Calculated properties

Within GGA-PBEsol, orthorhombic copper germanium selenide (Imm2) ((001)-plane biaxial strain: +0.5%) is found to have a volume of 21.2 Å³ per atom. In the lab, unstrained Cu2GeSe3 (Cc) shows a volume of 21.48 Å³/atom (293 K, diffraction). RuNiZn<sub>2</sub> (P4/mmm) was studied in HSE, where its volume equals 12.6 Å³ per atom. CsYIn<sub>2</sub>Br<sub>6</sub> (R3) was studied in r²SCAN+rVV10, where its volume equals 38.0 Å³ per atom. Within r²SCAN, La<sub>3</sub>YGa<sub>4</sub> (P4/mmm) is found to have a volume of 25.8 Å³ per atom. 2H-tungsten ditelluride (P6<sub>3</sub>/mmc) ((0001)-plane biaxial strain: +1.6%) was studied in rVV10, where its volume equals 27.2 Å³ per atom. Within r²SCAN+rVV10, a substitutionally disordered alloy of W<sub>x</sub>Mo<sub>1−x</sub>S<sub>2</sub> (x = 0.881) (P6<sub>3</sub>/mmc) is found to have a volume of 18.1 Å³ per atom. Within r²SCANh, Al4Si3O12 (Cmcm) is found to have a volume of 9.1 Å³ per atom. ScTi<sub>4</sub>N<sub>4</sub> (C2/m) was studied in r²SCAN, where its volume equals 10.9 Å³ per atom. AgInGa<sub>2</sub>Br<sub>8</sub> (P-3) was studied in r²SCAN+rVV10, where its volume equals 30.4 Å³ per atom. Within HSE, Cr<sub>3</sub>N (P6<sub>3</sub>22) ((0001)-plane biaxial strain: -3%) is found to have a volume of 9.4 Å³ per atom. Within PET-OMAD-S (machine-learned potential), aluminum antimonide (P4<sub>2</sub>/mnm) is found to have a volume of 30.6 Å³ per atom. Experimentally, AlSb (F-43m) has a volume of 28.86 Å³/atom (diffraction). W<sub>4</sub>Si<sub>3</sub> (P4mm) was studied in r²SCAN, where its volume equals 14.3 Å³ per atom. Within r²SCAN, NaCaNb3Te3O18 (P-3m1) is found to have a volume of 13.3 Å³ per atom. Pb4Fe3O8Cl (P4/mmm) (at 3 GPa) was studied in GGA-PBEsol, where its volume equals 13.6 Å³ per atom. In experiments on Pb4Fe3O8Cl (P4mm) at ambient pressure, the volume is 14.70 Å³/atom (diffraction). A15 niobium-germanium was studied in r²SCAN+SOC, where its volume equals 17.1 Å³ per atom. Experiment gives it a volume of 17.25 Å³/atom (diffraction). Within r²SCAN+rVV10, CdGe<sub>2</sub>Se<sub>2</sub> (P-3m1) is found to have a volume of 24.8 Å³ per atom. Within rVV10, Li2TeBr6 (R-3) is found to have a volume of 27.6 Å³ per atom. ordered CuIn<sub>0.5</sub>Ga<sub>0.5</sub> (P4/mmm) was studied in HSE12s, where its volume equals 16.0 Å³ per atom. Within r²SCAN, LaPt<sub>2</sub>GaSi (P4/nmm) is found to have a volume of 18.9 Å³ per atom. Within r²SCAN+rVV10, C3H9NO3S (P212121) is found to have a volume of 8.2 Å³ per atom. When it is measured, the volume is 8.73 Å³/atom (295 K, diffraction). Within r²SCAN+rVV10, Mg<sub>3</sub>Al<sub>2</sub>Se<sub>6</sub> (R3) is found to have a volume of 26.1 Å³ per atom. LaYPtCu (Amm2) was studied in r²SCAN+SOC, where its volume equals 23.5 Å³ per atom. Within r²SCAN+rVV10, MgLaAgSi<sub>2</sub> (I-4m2) is found to have a volume of 20.2 Å³ per atom. Sc<sub>2</sub>MnAlBi (Cmcm) was studied in r²SCAN+rVV10, where its volume equals 20.6 Å³ per atom.